First-principles data

## Sc<sub>6</sub>IrTe<sub>2</sub> (P-62m, #189)
r²SCAN results
remark: the magnetic order is undecided
largest local moment: 0.08 μ_B
spontaneous magnetization: 0.05 T
abs(P(E<sub>F</sub>)): 6 %
energy gain of the FM state over the most stable alternative spin configuration: 1 meV per magnetic atom

## Pb<sub>4</sub>AsSe<sub>3</sub> (Pm-3m, #221)
r2SCAN+rVV10 results
largest local moment: 0.23 μ_B
spontaneous magnetization: 0.02 T
abs(P(E<sub>F</sub>)): 6 %

## CrB-type MnB
r²SCAN results
largest local moment: 2.16 μ_B
spontaneous magnetization: 1.46 T
abs(P(E<sub>F</sub>)): 8 %
energy gain of the FM state over the most stable alternative spin configuration: 5 meV per magnetic atom
observed: saturation moment per atom = 0.77 μB (10 K, vibrating-sample magnetometry)

## Mn<sub>3</sub>TiN<sub>3</sub> (P4/mmm, #123)
r²SCAN results
remark: the magnetic order is undecided
largest local moment: 3.44 μ_B
spontaneous magnetization: 0.00 T
abs(P(E<sub>F</sub>)): 0.00 %
energy gain of the FM state over the most stable alternative spin configuration: -176 meV per magnetic atom